Computed values

formula	symmetry	system	method	result
MgZnSnO$_{4}$	I$\bar{4}$2d	ion: Mn2+	a hybrid's calculation of manganese's light (HSE06 ΔSCF on r²SCAN+U's structure, scaled to measurement)	luminescence energy of divalent manganese 2.45 eV
Cs(Cl$_{2}$)(NO$_{3}$)$_{2}$	P$\bar{1}$	-	r²SCAN	principal component of the electric field gradient at the cesium site 5.24 ×10²¹ V/m²; electric field gradient asymmetry η at the cesium nucleus 0.89; magnitude of the Cs quadrupole coupling constant 0.435 MHz; maximum cesium nuclear quadrupole resonance (NQR) frequency 0.085 MHz; principal component of the electric field gradient at the nitrogen site -0.30 ×10²¹ V/m²; electric field gradient asymmetry η at the nitrogen nucleus 0.83